First-principles data

r²SCAN run on Ti₃O₄ (Pnma) finished: net magnetic moment = 0.0 μB/atom
r2SCAN+rVV10 run on NbTeSe2 (P2/m) finished: states at Fermi level with spin-orbit coupling = 0.53 per eV per atom
r2SCAN+rVV10 run on 3R-MoSe₂ finished: thermal expansion at 300 K (a) = 6.9 ppm/K, thermal expansion at 300 K (b) = 6.9 ppm/K, thermal expansion at 300 K (c) = 10.4 ppm/K; vs experiment: MoSe2 (P63/mmc): linear thermal expansion coefficient = 7.2 10⁻⁶/K (in the basal plane, 293 to 1073 K, X-ray diffraction)
r²SCAN run on MgRu₄Sn₃ (I4/mmm) finished: unscreened plasma energy of free electrons = 5.61 eV, least unscreened plasma energy over polarisations = 5.45 eV, lowest plasmon = 19.08 eV, sunlight absorbed by an opaque piece = 48 %, daylight through a 10 nm film = 26 %, width of hyperbolic range = 0.00 eV